Calculations on CeAgCsCl6 (No. 163) with r2SCAN+rVV10 shifted to the HSE06 gap yield an ordinary index no at 589 nm (E ⊥ c) of 2.31 and a refractive index nc at 589 nm of 1.83.
With HSE06+D3, we obtain for Ca2CuO3 (Immm) an atomic volume of 12.0 Å3/atom. Measurements on it find a volume of 12.56 Å³/atom (diffraction).
Calculations on Cd2SeS (P3m1) (3 + 3 superlattice) with PET-OMAD-S (machine-learned potential) yield an atomic volume of 26.4 Å3/atom.
Calculations on electrons as charge carriers in BiBa2SbS5 (No. 36) with HSE06 with spin–orbit coupling yield a (PF/τ)_max (300 K) of 3.0 ×10¹⁰ W/(m K² s), a (PF/τ)_max (600 K) of 8.4 ×10¹⁰ W/(m K² s) and a (PF/τ)_max (900 K) of 15 ×10¹⁰ W/(m K² s).
With optPBE-vdW, we obtain for RhFeTi2 (No. 225) an atomic volume of 14.1 Å3/atom.
Calculations on Zr3NbRu2 (P4/mmm) with DFT (r2SCAN) yield an electron occupation of the 4d subshell per zirconium atom of 2.9, an occupied Zr 4d band center relative to the Fermi level of -2.30 eV, an electron occupation of the 4d subshell per niobium atom of 4.3, an occupied Nb 4d band center relative to the Fermi level of -1.50 eV, an electron occupation of the 4d subshell per ruthenium atom of 7.4 and an occupied Ru 4d band center relative to the Fermi level of -2.58 eV.
With r2SCAN+rVV10, we obtain for VCaSb3 (No. 57) a dNN(V–Sb) of 2.75 Å, a shortest Sb–Sb bond length of 2.95 Å and a dNN(Ca–Sb) of 3.21 Å.
Calculations on In4CdP4Se (No. 160) with HSE06 with spin–orbit coupling yield an undoped electrical conductivity over relaxation time along the a axis at 900 K of 0.0022 ×10¹⁸ per Ω m s and an intrinsic electrical conductivity in the c direction divided by the relaxation time at 900 K of 0.0019 ×10¹⁸ per Ω m s.
With DFT (r2SCAN), we obtain for CuZn(SO4)2 (P21/c) (at 300 K) a 50% thermal conductivity accumulation frequency of 59 cm-1 and a 90% thermal conductivity accumulation frequency of 185 cm-1.
Calculations on NbCrMnGaC2 (P-6m2) with DFT (r2SCAN) yield a bulk modulus B0 of 158 GPa.
With DFT (r2SCAN), we obtain for MgPbBaN6Ge6O6 (No. 146) an effective mass of electrons of 1.24 m0.
Calculations on Cu3InY2O6 (No. 12) (pressurized to 12 GPa) with DD-RSH-CAM+SOC yield a theoretical electronic band gap of 4.35 eV.
Calculations on PuCu5Br12 (No. 12) with r2SCAN+U+rVV10 yield a Pu-projected spin moment magnitude from a calculation with spin-orbit coupling of 3.95 μB and a total ms (with SOC) of 6.85 μB per formula unit.
Calculations on Sc2Y2O (No. 123) (pressurized to 6 GPa) with MACE-MPA-0 (machine-learned potential) yield an atomic volume of 20.5 Å3/atom.
With DFT (r2SCAN), we obtain for a (100) film of SrPd2Si2 (about 8 Å thick, with Pt for the outermost Pd) a density of states within about 0.2 eV of the Fermi energy of 0.404 states/eV per atom.
Calculations on orthorhombic BaAg2(011) on perovskite GdGaO3(001) with r2SCAN+rVV10 with HSE06 band edges (remark: this method failed a lab check: a barrier's change between two metals on one substrate; 4f levels left out) yield an Ec − EF at the interface of 2.14 eV and an EF − Ev at the interface of 3.69 eV.
With HSE06+D3, we obtain for Au2GeTe2S (No. 36) a magnetic moment of 0.00 μB per atom.
Calculations on SrSe (R3m) with DFT (r2SCAN) yield a lowest Γ-point phonon frequency excluding acoustic modes (imaginary reported as negative) of 90.10 cm-1, an average lattice thermal conductivity at 300 K of 5.788 W m⁻¹ K⁻¹, a 300 K lattice thermal conductivity (LTC) transverse to the c axis of 5.783 W m⁻¹ K⁻¹, a lattice contribution to the c-axis thermal conductivity at 300 K of 5.798 W m⁻¹ K⁻¹ and an average κL at 300 K (isotopically pure) of 6.002 W m⁻¹ K⁻¹.
With DFT (r2SCAN), we obtain for NiMgY (No. 12) an ε1 at 633 nm of -7.3 and an absorptive part ε2 of the complex permittivity for 633 nm light of 15.
With DFT (r2SCAN), we obtain for δ-tungsten trioxide a formation energy of -2.31 eV/atom. As measured, WO3 (P-1) has a formation enthalpy of -843 kJ/mol (triclinic).
Calculations on Zr3NbGa2N2 (P3m1) with DFT-PBEsol yield a C33 of 253.8 GPa, a C44 of 114.2 GPa, a Hill-averaged Poisson ratio of 0.262, a polycrystalline longitudinal sound velocity of 6.296 km/s, a transverse wave speed cT in a polycrystalline solid of 3.576 km/s and a θD from elastic constants of 477.2 K.
With DFT (r2SCAN), we obtain for BaCoGe2 (Cmcm) a C11 of 72.9 GPa, a C12 of 33.5 GPa, a C13 of 43.1 GPa, a C22 of 99.4 GPa, a C23 of 47.8 GPa and a C33 of 108 GPa.
With r2SCAN+rVV10, we obtain for RbSbS3 (P21) a G of 11 GPa and a modulus of elasticity of 27 GPa.
With DFT (r2SCAN), we obtain for NaCaSiO4H (No. 4) a Vzz(Na) of 1.85 ×10²¹ V/m², a (Vxx − Vyy)/Vzz at the Na site of 0.46, a magnitude of CQ(Na) of 4.66 MHz, a highest ν_NQR(Na) of 2.41 MHz, a Vzz(Ca) of -1.90 ×10²¹ V/m² and a (Vxx − Vyy)/Vzz at the Ca site of 0.19.
With r2SCAN+rVV10, we obtain for Pt(001) in contact with PtCoO2(01−12) an ideal work of separation of 2.51 J m⁻², an adhesion work (no more than twice the surface energy of the metal) of 2.51 J m⁻², an angle of contact of 90 ° and an interfacial spacing d of 1.91 Å.
Calculations on K vacancy in KNaSmTaO5 (P4/nmm) with r2SCAN with HSE06 band edges (remark: further charges may be stable) yield a ZPL energy for electron capture by the 0 charge state of 3.94 eV, a lattice relaxation energy for electron capture by the 0 charge state of 1.92 eV, a ⟨ħω⟩ (e⁻ capture, initial q = 0) of 47 meV, a lower bound on the Huang–Rhys factor S for electron capture in charge state 0 of 40.6, a configuration-coordinate crossing-point barrier for electron capture by the 0 charge state of 0.53 eV and a luminescence band maximum for radiative capture of an electron by the defect with charge 0 of 2.02 eV.
With DFT (r2SCAN), we obtain for Y2TiNi4Ge3 (P-4m2) an electron occupation of the 4s subshell per germanium atom of 1.4, an occupied Ge 4s band center relative to the Fermi level of -9.31 eV, an electron occupation of the 4p subshell per germanium atom of 3.3 and an occupied Ge 4p band center relative to the Fermi level of -3.38 eV.
Calculations on the monoclinic Bi2O3(11-1)/GaSe(0001) (P6_3/mmc) interface with r2SCAN+rVV10 yield an ideal work of separation of 0.280 J m⁻², a shortest nearest-neighbour distance across the interface of 3.36 Å and an interfacial dipole energy of -0.0769 eV.
With hybrid DFT (HSE06), we obtain for defect chalcopyrite ZnGa2S4 (I-4) a formation energy of -0.87 eV/atom.
Calculations on tavorite-type lithium titanyl phosphate with DFT (r2SCAN) yield an energy separation ΔE to the next valence band of 0.06 eV.
With DFT (r2SCAN), we obtain for CaIrO4 (P21) an E_coh (SOC) of 4.92 eV/atom.
With r2SCAN+rVV10, we obtain for BaSiAs2 (No. 122) a bulk modulus B0 of 51 GPa.